formula	symmetry	case	theory	volume [Å³/atom]	experiment
MgNiCo3O8 (magnesium nickel cobalt oxide)	R3m	-	r2SCAN+U	10	-
Mn2TaMoO6 (manganese tantalum molybdenum oxide)	R3	-	r2SCAN+U	12	-
HfSnTe4 (hafnium tin telluride)	I-4	-	LDA	34	-
LiBeCl3 (lithium beryllium chloride)	Cc	-	r2SCAN0	21	-
Si	I-42d	no spin	GGA-PBE	18	Si (Fd-3m): volume 20.02 Å³/atom (diffraction)
fluorite-type Ga2Au	-	+2.4% uniaxial strain along [001]	r²SCAN	19	unstrained Ga2Au (Fm-3m): volume 18.57 Å³/atom (diffraction)
K4Te2CO3	P-3m1	-	r²SCAN	27	-
KCuZrSe3 (potassium copper zirconium selenide)	Cmcm	-	r²SCAN	24	-
Cs2AgF5 (cesium silver fluoride)	P4/mmm	-	r²SCAN	23	-
zinc-blende Si0.5Ge0.5	F-43m	-0.5% biaxial strain in the (001) plane	LDA	20	-
ZrNb7	P4/mmm	-	r²SCAN	19	-
SmPaO4 (samarium protactinium oxide)	I41/amd	-	r²SCAN	13	-
AlB2-type ZrB2	P6/mmm	-	GGA-PBEsol	10	volume 10.18 Å³/atom (diffraction)
half-Heusler PdScSb	F-43m	-	LDA	20	-
GdO2H	P63mc	-	r2SCAN+rVV10	11	-
CaCAs2	R-3m	-	LDA	28	-